Computed values

r2SCAN+rVV10 gives glassy Ge₂₀Si₃₀Te₁₉Se₃₁ (at.%) (remark: a learned potential made the glass; this method failed its lab check; its conductivities tend to be low) a κ at 300 K in the Allen-Feldman model of 0.159 W m⁻¹ K⁻¹ and a 300 K thermal diffusivity of 0.122 mm²/s.

r2SCAN gives Y₂P₄O₁₃ (100) in C222₁ (top layer a half-occupied layer of O, then 2 O (out of PO₂), a half-occupied layer of Y₂P₂O₄, P (out of PO₂), a half-occupied layer of O and O, from the bulk band edges) a surface ionisation energy of 8.56 eV.

PBEsol predicts that CuBC₄N₄ (copper(I) tetracyanoborate) in P-43m has a frequency of the lowest Γ-point optical mode (negative values denote imaginary frequencies) of 89.27 cm^-1, an ε_∞ (isotropic average) of 3.265, a directionally averaged long-wavelength refractive index of 1.807 and an optical anisotropy Δn (n_e − n_o) of 0.000.

PBEsol gives CaAuSb in P6₃mc (+2.4% uniaxial strain along [1-100], other dimensions held) a density of states within about 0.2 eV of the Fermi energy of 0.068 states/eV per atom, a strain energy of 5.285 meV atom⁻¹ and an applied uniaxial stress (σ > 0 for tension) of 2.855 GPa.

HSE06 gives α′-Ag₃In in Pm-3m (+3.6% shear strain between [110] and [001]) a density of states within about 0.2 eV of the Fermi energy of 0.245 states/eV per atom, a Fermi-surface average of v_F of 14.14 10⁵ m/s and a shear stress component of 1.823 GPa.

r2SCAN+rVV10 predicts that La6PtP2S3 in C2/m has a principal component of the electric field gradient at the phosphorus site of 0.57 ×10²¹ V/m² and an electric field gradient asymmetry η at the phosphorus nucleus of 0.22.

r2SCAN gives CsNaGa2H8 in R-3 a single-axis rms displacement u_rms (Cs, 0 K) of 0.055 Å, a single-axis rms displacement u_rms (Na, 0 K) of 0.084 Å, a single-axis rms displacement u_rms (Ga, 0 K) of 0.061 Å and a single-axis rms displacement u_rms (H, 0 K) of 0.172 Å.

When LiF (Fm-3m) is measured, the refractive index is 1.327 (at 5000 nm). PBEsol predicts that rock-salt lithium fluoride (on the r2SCAN structure) (remark: on the structure from r²SCAN, of the electrons alone, at long wavelengths) has a RI of 1.45 and a n_max − n_min of 0.000.

HSE06 gives Pd_Si in glassy O₆₆.₆₇Si₃₃.₃₃ (mean over sites) (remark: this method missed its lab check; a learned potential made the glass; HSE06 spreads holes too much in silica; often inside a band) a vertical trap level above the valence band edge for q = 0 → +1 of -0.16 eV and a vertical transition level (0 → +1), depth below the conduction band minimum of 7.65 eV.

r2SCAN predicts that MgFeRh₂ in Fm-3m has a magnetic moment per atom of 1.10 μB/atom.

PBEsol predicts that InGaSe2 in P4/mmm has a formation energy from the elements of -0.40 eV/atom.

MACE-MPA-0 (machine-learned potential) predicts that LaIrGe in P6₃/mmc has a frequency of the lowest Γ-point optical mode (negative values denote imaginary frequencies) of 31.01 cm^-1.

HSE06 gives Na3AuO2 in P42/mnm a theoretical min. direct gap of 3.00 eV, a theoretical band-gap energy (incl. SOC) of 2.92 eV and a theoretical minimum direct band gap with spin-orbit coupling of 2.92 eV.

r2SCAN+rVV10 predicts that Ga₂(SO₄)(TeO₃)(OH)₂ in P2₁/m has a DOS effective mass m*_DOS (holes) of 13 m_e, a valence-band effective DOS at 300 K of 1.2e+21 per cm³ and a splitting of the top two valence bands of 0.00 eV.

r2SCAN+rVV10 gives C₁₁H₁₂O₅N₂ in P1 a theoretical electronic band gap of 2.77 eV.

SCAN gives K₄CaRhNb₄O₁₅ in P4/m a ρ_calc of 4.85 g/cm³ and a density of states at the Fermi level of 0.03 per eV per atom.

r2SCAN+rVV10 predicts that Ga(010) deposited on WC-terminated W₂C(110) has a separation work of 3.00 J/m^2, an adhesion work (no more than twice the surface energy of the metal) of 2.64 J/m^2, an equilibrium contact angle of 0 degrees and an interface distance d_int of 1.22 Å.

r2SCAN predicts that V₄Mo₂Cr₃ in P-3m1 has a formation energy from the elements of -0.01 eV/atom.

HSE06 gives Mn_Si in glassy Si₄₀N₄₀O₂₀ (mean over sites) (remark: this method failed its lab check in oxides; a learned potential made the glass) an effective Hubbard correlation energy U of the defect in the -1 charge state of 1.73 eV.

Experiment gives KTaO3 (Pm-3m) a smallest direct gap of 4.15 eV (295 K, spectroscopic ellipsometry). HSE06 predicts that cubic potassium tantalum oxide has a theoretical min. direct gap of 4.24 eV.

HSE06 gives Zn_Ga-N_O in monoclinic gallia (remark: N_O–Zn_Ga(+6) is lower with its parts further apart; N_O–Zn_Ga(+6) may not be converged; shallow levels aren't counted) a highest stable charge state q_max of 6 e.

r2SCAN predicts that ScMgIn in P6₃/mmc has a bare intraband plasma frequency ħω_p of 3.57 eV, a minimum unscreened plasma energy over polarizations of 3.48 eV, a lowest plasmon energy of 12.42 eV, a LSPR quality factor −ε′/ε″ (λ = 633 nm) of 0.13, a fraction of incident sunlight absorbed by an opaque specimen of 46 % and a VLT (10 nm film) of 36 %.

r2SCAN gives ordered Mg₀.₂₅Hg₀.₅Cd₀.₂₅S in I-42m a root mean square displacement (RMSD) of mercury atoms along a single axis at 0 K of 4.8 pm and a root mean square displacement (RMSD) of mercury atoms along a single axis at 300 K of 17.7 pm.

r2SCAN gives Tl₂Au₄S₃ in Pmmn an energy above the ground-state hull of 0.0 meV atom⁻¹, a cohesive energy per atom of 3.28 eV/atom, a ρ_calc of 9.69 g/cm³ and a ΔE_f with SOC of -0.273 eV/atom.